Computed values

According to r²SCAN with HSE06's shift, amorphous Ge₂₁Se₄₆S₃₃ (at.%) (remark: a learned potential made the glass; this method failed a lab check: Tauc gap, between like materials) has a computed Tauc gap energy ET of 1.971 eV.
According to HSE06 hybrid DFT, Cs2ZnGe3Se8 (P212121) has a volume per atom of 33.5 Å3/atom. Experimentally, Cs2ZnGe3Se8 (P212121) has a volume of 30.14 Å³/atom (293 K, diffraction).
At the HSE06 hybrid DFT level, CdIBr (P3m1, no. 156) shows a computed direct gap Eg^dir of 3.23 eV, a computed band-gap energy (incl. SOC) of 2.81 eV and a computed smallest same-k valence-to-conduction gap with SOC of 2.85 eV.
At the DFT (PBEsol) level, Ir₃Co₂Ti₃ (P6̄2m, no. 189) (ε_[0001] = -3.6%, uniaxial) shows a lowest ω_opt(Γ) (< 0 if imaginary) of 89.41 cm-1.
At the r²SCAN+rVV10 with HSE06 band edges level, Li on Cd's site in CdZnSe2 (I-42d) shows a (0/-1) acceptor level above the valence band of 0.07 eV and a (0/-1) acceptor level below the conduction band of 1.83 eV.
According to r2SCAN meta-GGA, Ag₂MgBa₆ (Immm, no. 71) has a number of electrons outside the atoms per formula unit of 0.25.
At the rVV10 level, Sc₂NiS₄ (C2/m, no. 12) (remark: not the ground state) shows a magnetic moment per atom of 0.00 Bohr magnetons per atom.
At the DFT (PBEsol) level, the (100) facet of Ir₂UGe₂ (P4/nmm, no. 129) (6.2-Å-thick slab) (remark: not the ground state) shows a work function φ of 4.09 eV.
According to r²SCAN+rVV10, a Li(100)/Ir(100) stack, fit 4 has a W_sep of 3.89 J m⁻², a shortest distance across the interface of 2.59 angstrom and an interfacial contact potential of -2.67 eV.
According to r²SCAN+U, Mn3O2F4 (P21/c) has a ρλ along the worst axis of 730 ×10⁻¹⁶ Ω m² and a current spin polarization of 100 %.
According to mBEEF, Ga3AlPAs3 (Pmm2) (+1% biaxial strain in the (001) plane) (remark: doubtful: the cell may not be fully relaxed) has a computed lowest direct bandgap of 1.340 eV.
According to r²SCAN with HSE06 band edges, Co on c-BN(110) (remark: this method failed its lab check) has a ΦBn of 3.06 eV and a ΦBp of 2.72 eV.
According to r²SCAN with HSE06 band edges, Pb incorporated on the Bi sublattice (Pb_Bi) in beta-Bi₂O₃ has a PL FWHM (300 K, electron capture, initial charge 0) of 0.54 eV.
According to r2SCAN meta-GGA, MgZrSe2 (P63/mmc) has a static k value of 17.6.
According to r2SCAN meta-GGA, the (210) facet of MnMo₂B₂ (P4/mbm, no. 127) has a work function φ of 4.56 eV.
According to rigid-ion Morse (force field), ilmenite-type ZnSnO3 (R-3) has a volume per atom of 11.2 Å3/atom.
According to PBEsol+DMFT, Al₅Mn₂Mo (I4/mmm, no. 139) (ε_[100] = -1.5%, uniaxial) has a max. long-lived d moment (PM state) of 2.281 μB and a largest instantaneous d-shell moment m_inst of 2.780 μB.
According to r2SCAN meta-GGA, Sn₂AlGaRh₄ (Pmmm, no. 47) has a volume per atom of 15.2 Å3/atom.
According to mBEEF, a neutral Zn vacancy (4-fold site) in Sr2Pt4Zn3Al (P-4m2) (40-atom cell) has a N(E) within ~0.4 eV of EF of 0.321 states/eV per atom.
At the r²SCAN+rVV10 level, ScCl (R3̄m, no. 166) shows a ρ of 2.91 g/cm³.
According to HSE06 with spin–orbit coupling, electrons in the conduction band of Zn₂BO₄H (P2₁, no. 4) has a (PF/τ)_max (300 K) of 2.9 ×10¹⁰ W/(m K² s), a (PF/τ)_max (600 K) of 8.1 ×10¹⁰ W/(m K² s) and a (PF/τ)_max (900 K) of 15 ×10¹⁰ W/(m K² s).
At the r2SCAN meta-GGA level, IrNbTi₃ (P1̄, no. 2) shows a Ti 3d PDOS at EF (states/eV/Ti atom) of 1.07, a Nb 4d PDOS at EF (states/eV/Nb atom) of 0.93 and an Ir 5d PDOS at EF (states/eV/Ir atom) of 0.21.
According to r2SCAN meta-GGA, Fe3Ni2 (P4/mmm) has an optical dielectric constant (real part, 633 nm) of -3.9 and an imaginary permittivity ε″ at 633 nm of 29.
According to r2SCAN meta-GGA, Rb2PaU3O12 (R-3m) has an avg. Bader charge (Rb) of 0.94 e, an avg. Bader charge (Pa) of 3.01 e, an avg. Bader charge (U) of 2.98 e and an avg. Bader charge (O) of -1.15 e.
According to r²SCAN with HSE06 band edges, Be on Al's site in calcium ferrite-type MgAl2O4 (Pnma) (site 4c at 0.09 0.25 0.9, in the growth that favours it most) (remark: further charges may be stable) has a defect formation energy at the valence band maximum (q = 0) of 3.20 eV and a defect formation energy at the valence band maximum (q = -1) of 5.05 eV.
At the r²SCAN+U level, SnSc₂FeO₆ (P1, no. 1) shows an elastic tensor component C45 of -5.6 GPa, an elastic tensor component C46 of -0.2 GPa and an elastic tensor component C56 of 5.8 GPa.
At the r²SCAN+rVV10 level, IrPt₂Te₆ (P3̄1m, no. 162) shows an elastic shear modulus of 38.8 GPa, a tensile modulus of 96.1 GPa, a transverse contraction ratio of 0.24, a ρ of 10.1 g/cm³, a bulk modulus of 52.1 GPa and an A^U of 1.7.
According to r2SCAN meta-GGA, LuZnPO (R-3m) has a mh (∥ ab) of 0.34 m_e and an effective hole mass along the crystallographic c axis of 5.0 m_e.
At the r2SCAN meta-GGA level, Bi₂EuO₄I (P4/mmm, no. 123) shows a bulk modulus B0 of 70 GPa.
At the r2SCAN meta-GGA level, a F interstitial (Fᵢ) in ZnGaInO₄ (P2/m, no. 10) (ordered alloy) (remark: F_i(+1) can rearrange into a lower defect; F_i can rearrange into a lower defect) shows a (+2/+1) double donor level above the valence band of -0.39 eV and a (+1/0) donor level above the valence band of -0.15 eV.
At the r2SCAN meta-GGA level, Ir₅FeSc₂B₂ (P4/mbm, no. 127) shows an electric field gradient Vzz at Sc of -0.97 ×10²¹ V/m², a Sc quadrupolar asymmetry parameter ηQ of 0.22, a modulus of the scandium nuclear quadrupole coupling e²Qq/h of 5.18 MHz, a frequency of the uppermost Sc NQR line of 1.10 MHz, an electric field gradient Vzz at Fe of 2.74 ×10²¹ V/m² and a Fe quadrupolar asymmetry parameter ηQ of 0.00.
According to DD-r²SCANH, PtSnZrS₆ (P3m1, no. 156) (strained +2.25% in shear between [11̄00] and [0001]) has a computed lowest direct bandgap of 2.041 eV.